DFT-r2SCAN gives Ca3Pt2As3 in Cmcm an ε_1 at 633 nm of 7.7 and an imaginary relative permittivity (2nk) at 633 nm of 14.
DFT-PBEsol gives LaZnHfAs3 in P2_1/m an electronic density of states near the Fermi level (within about 0.4 eV) of 0.153 states/eV per atom, a Voigt–Reuss–Hill shear modulus of 43.55 GPa, a Young's modulus (Voigt–Reuss–Hill average) of 108.8 GPa, a Poisson's ratio from the Hill-averaged bulk and shear moduli of 0.249, a polycrystalline longitudinal elastic wave velocity v_l of 4.132 km/s and a v_t (polycrystal) of 2.388 km/s.
DFT-HSE06 predicts that Na2HoPuTe4 in P2/m (remark: 4f levels left out) has a calculated VBM–CBM gap of 1.76 eV.
DFT-HSE06 predicts that AlGeO3 in P-31m has a calculated smallest direct gap of 5.04 eV and a calculated E_gap with SO coupling of 5.04 eV.
SCAN gives Co2Al in P63/mmc a net spin moment of 0.99 μB per atom.
r2SCAN+U gives Rb2CoF4 in I4/mmm a largest spin magnetic moment in an atom-centered sphere of 2.63 μB.
r2SCAN+U shifted to the HSE06 gap gives ScTi2VO6 in P1 a calculated E_onset − E_g of 0.14 eV, a threshold energy for direct absorption of 10 per micrometer of 1.97 eV, an optical absorption coefficient for vertical transitions at a wavelength of 589 nm of 23 per μm and a limiting efficiency of a 0.5-micrometre-thick solar cell based on the direct absorption spectrum of 23.6 %.
r2SCAN+rVV10 and r2SCAN gives AgZn2InTe4 in I-42m a Fröhlich coupling constant α for electrons of 0.194, a polaron binding energy E_pol (electron) of 4.4 meV, an effective mass of the electron polaron of 0.096 mₑ, an α_h of 0.399, a polaron binding energy E_p (holes) of 9.0 meV and a polaron mass for holes of 0.41 mₑ.
r2SCAN+rVV10 gives La0.58Nb0.42O1.92 glass (remark: a learned potential made the glass) a mass per unit volume of 5.68 g/cc.
DFT-HSE06 predicts that the Fe_Al defect in Al0.5N0.5 glass (remark: this method failed its lab check in oxides; a learned potential made the glass; often metastable) has a SD of the (-1/-2) level above E_V over sites of 0.38 eV.
DFT-r2SCAN predicts that Sr2ZnPtO6 in C2/m has a Zn quadrupolar coupling magnitude of 2.11 MHz and a Zn NQR frequency ν_NQR (highest line) of 0.572 MHz.
HSE06 with spin–orbit coupling predicts that holes in Ag2CdGeTeSe3 in Cm has a 600 K Seebeck coefficient when doped to 1e+18 carriers per cubic centimeter of 583 μV/K, a 600 K Seebeck coefficient when doped to 1e+19 carriers per cubic centimeter of 392 μV/K, a 600 K Seebeck coefficient when doped to 1e+20 carriers per cubic centimeter of 220 μV/K and a 600 K Seebeck coefficient when doped to 1e+21 carriers per cubic centimeter of 98 μV/K.
DFT-r2SCAN gives ZnSiO3 ilmenite a cell volume per atom of 9.0 A^3/atom. When ZnSiO3 (C2/c) is measured, the volume is 11.05 Å³/atom (diffraction).
DFT-r2SCAN predicts that SrScO(BO3) in Pnma has a static dielectric constant κ of 12.2.
DFT-r2SCAN predicts that SrHf3N4 in P6_3/mmc has a L* value of 83, an a* coordinate in CIELAB color space of 6, a b* coordinate in CIELAB colour space of 70 and a C* of 70.
r2SCAN+rVV10 gives C11H14BCoF4 in Cc an energy above the convex hull of 112 meV/atom, a cohesive energy per atom of 4.80 eV atom⁻¹ and a theoretical density of 1.79 g/cc.
r2SCAN+rVV10 predicts that C8H8Cl4N4Zn in Cmcm has a N quadrupolar coupling magnitude of 2.31 MHz and a N NQR frequency ν_NQR (highest line) of 2.02 MHz.
r2SCAN with independent particles and HSE06's gap, at 589 nm predicts that Dy2SiO5 in C2/c (gap: HSE06, wavelength: 589, thickness: 500) (remark: 4f levels left out) has a refractive index n at 589 nm (below the direct band gap) of 1.80 and a double refraction at 589 nm (if that is longer than the direct-gap wavelength) of 0.025.
DFT-r2SCAN predicts that LaIr3Al2 in P6/mmm has a reflectivity (450 nm) of 54 %, a reflectivity (550 nm) of 58 %, a reflectivity (633 nm) of 58 % and a reflectivity (650 nm) of 58 %.
DFT-r2SCAN predicts that Ag4ScF7 in C2/m (remark: elastically unstable) has an elastic stiffness C44 of 2.2 GPa, an elastic stiffness C55 of 7.1 GPa, an elastic stiffness C66 of -32.0 GPa, an elastic stiffness C15 of -2.6 GPa, an elastic stiffness C25 of -4.6 GPa and an elastic stiffness C35 of -12.4 GPa.
DFT-r2SCAN gives RhPS in Pca21 (remark: without LO-TO splitting) a highest phonon wavenumber at q = 0 (without LO–TO splitting) of 469 1/cm.
r2SCAN+rVV10+SOC predicts that Cd3ZnSe4 in I-42m has a cell volume per atom of 26.7 A^3/atom.
DFT-r2SCAN gives Ca2LaCu4Ga2 in C2/m a bare conduction-electron plasma energy E_p of 3.58 eV, a smallest eigenvalue of the unscreened plasma frequency tensor of 2.81 eV, a lowest plasmon energy ħω_pl of 12.06 eV, a plasmonic FOM (−Re ε/Im ε) at 633 nm of 0.74, an α_s (opaque sample) of 36 % and a visible light transmission (VLT) through a 10 nm film of 36 %.
DFT-HSE06 gives BaAu2GeS4 in I222 a calculated smallest direct gap of 1.70 eV, a calculated E_gap with SO coupling of 1.50 eV and a calculated smallest direct gap including spin–orbit coupling (SOC) of 1.66 eV.